Calculated properties

[r2SCAN+rVV10] RbMnO4 (P21/c): cell volume per atom = 16.9 Å³/atom [expt.: RbMnO4 (Pnma): volume = 17.42 Å³/atom (diffraction)]
[r2SCAN] o-Zr3N4, nitrogen 1s core state, reference: TiN, in space group 225: electron binding energy with the valence band edge E_v taken as zero = 395.00 eV, core-electron binding energy shift (ΔCEBE) = -2.17 eV, ΔBE (initial-state contribution) = -2.52 eV, core-hole screening contribution to the binding energy shift = 0.35 eV
[r2SCAN+U] Na4FeO4 (P-1, No. 2): second-order elastic constant C45 = -6.4 GPa, second-order elastic constant C46 = -3.9 GPa, second-order elastic constant C56 = -0.8 GPa
[r2SCAN] (101) FeN2 surface (Pnnm, No. 58), N-terminated, with Fe beneath: vertical relaxation of surface nitrogen (negative towards the centre of the slab) = 0.24 angstrom
[HSE06] rhombohedral perovskite PrNiO3 (remark: 4f levels left out): theoretical band-gap energy = 0.00 eV
[r2SCAN] Sc3Zr2Ag3 (Immm): second-order elastic constant C44 = 12.0 GPa, second-order elastic constant C55 = 51.6 GPa, second-order elastic constant C66 = 37.6 GPa
[r2SCAN+U] FeAu2InO6 (C2/c, No. 15): energy above the hull (EAH) = 70 meV/atom, theoretical density = 9.05 g cm⁻³, formation enthalpy with spin-orbit coupling = -0.995 eV atom⁻¹
[vdW-DF3-opt2] PbF2 (Fm-3m, No. 225): heat of formation = -2.47 eV atom⁻¹ [expt.: formation enthalpy = -676.13 kJ/mol (beta)]
[r2SCAN] CrNi6Ga (P4/mmm): volume-normalised absorption cross-section of a small spherical particle in water over 400–700 nm = 12 μm²/μm³, volume-normalised absorption cross-section of a small spherical particle in water over 700–1350 nm = 2.8 μm²/μm³
[r2SCAN+rVV10] ZnIn2Te2S2 (P1, No. 1): effective mass of electrons at an angle of 2° to [011] = 0.14 mₑ, electron effective mass m_e* at 14° from a = 0.18 mₑ, effective mass of electrons at an angle of 19° to [01−1] = 0.23 mₑ
[HSE06] KTbS2 (R-3m, No. 166), p-type transport: Seebeck coefficient at 600 K and a carrier concentration of 1e+18 cm⁻³ = 652 μV K⁻¹, Seebeck coefficient at 600 K and a carrier concentration of 1e+19 cm⁻³ = 454 μV K⁻¹, Seebeck coefficient at 600 K and a carrier concentration of 1e+20 cm⁻³ = 260 μV K⁻¹, Seebeck coefficient at 600 K and a carrier concentration of 1e+21 cm⁻³ = 101 μV K⁻¹
[r2SCAN] LaCeSi3 (Cmcm, No. 63): EFG V_zz (La) = -1.73 ×10²¹ V/m², EFG asymmetry parameter η at the La site = 0.40, La NQCC (absolute value) = 8.63 MHz, highest NQR transition frequency for La = 1.82 MHz